| formula | space group | system | theory | mean atomic volume [Å^3/atom] | measured |
|---|---|---|---|---|---|
| Ag5SiS4 | Pmmn | - | DFT-r2SCAN | 22 | - |
| Tl2SiF6 | Fm-3m | - | DFT-r2SCAN | 17 | - |
| C7H3ClN2O2 | P-1, #2 | - | r²SCAN+D3(BJ) | 12 | volume 12.91 Å³/atom (294 K, diffraction) |
| CrGa2S4 | P-3m1 | - | rVV10 | 21 | - |
| Ga3AlN3Sb | Cm, #8 | - | PET-OMat-S (machine-learned potential) | 15 | - |
| BaPt2Ge2 | C2/c, #15 | - | DFT-r2SCAN | 23 | - |
| WSe3 | Pbcm, #57 | - | DFT-PBEsol | 38 | - |
| Ta14MoW | Cmmm, #65 | - | SevenNet-l3i5 (machine-learned potential) | 18 | - |
| Ga4N3P | P3m1, #156 | - | HSEsol | 13 | - |
| YTaN2O | Pmc2_1, #26 | - | AM05 | 12 | - |
| MgCu5Ga2 | P4/mmm | - | DFT-r2SCAN | 13 | - |
| HfZr5Rh4Cu2 | I4mm, #107 | +1.5% (110) biaxial strain | HISS | 17 | - |
| RhNi3Al4 | P4/mmm | - | SevenNet-0 (machine-learned potential) | 12 | - |
| La2Ni4InGa3 | P-4m2 | - | DFT-r2SCAN | 18 | - |
| Ni8ZnP2 | P-1, #2 | - | DFT-r2SCAN | 11 | - |
| Li2PbTe2 | P-3m1, #164 | - | DFT-r2SCAN | 28 | - |
| RuGe2 | C2/m, #12 | - | DFT-r2SCAN | 16 | - |
| Ni9Sn | P4/m | - | DFT-r2SCAN | 11 | - |
| Hg4ZnSe4Te | Imm2, #44 | - | PET-OMAD-S (machine-learned potential) | 29 | - |
| Hg7Cd8PtSe8S8 | P1, #1 | - | r²SCAN+rVV10 | 26 | - |
| NdRh6Ge4 | P-6m2 | at 12 GPa | SevenNet-0 (machine-learned potential) | 15 | - |
| HgTiO3 | P2_1/c, #14 | - | DFT-r2SCAN | 14 | - |
| V2IrPd3 | Pmm2, #25 | - | DFT-r2SCAN | 14 | - |
| Fr2P2S6 | Immm, #71 | - | r²SCAN+rVV10 | 31 | - |
| SiB2O5 | P21 | - | DFT-HSE06 | 10 | - |
| Hf2Ti2O | P-3m1, #164 | - | DFT-r2SCAN | 16 | - |
| ScCoIrIn | F-43m, #216 | - | DFT-r2SCAN | 16 | - |
| CdZnHg2STe3 | Amm2 | - | Stillinger-Weber (force field) | 30 | - |
| KMn(HSO4)(SO4)·2H2O | P1, #1 | - | r²SCAN+U | 11 | - |
| Zr5Hg | P4/mmm, #123 | - | DFT (LDA) | 21 | - |
| HoCCl6 | C2/m, #12 | - | r²SCAN+rVV10 | 27 | - |
| Mg2Sc2Te5 | P4/mmm, #123 | - | r²SCAN+rVV10 | 28 | - |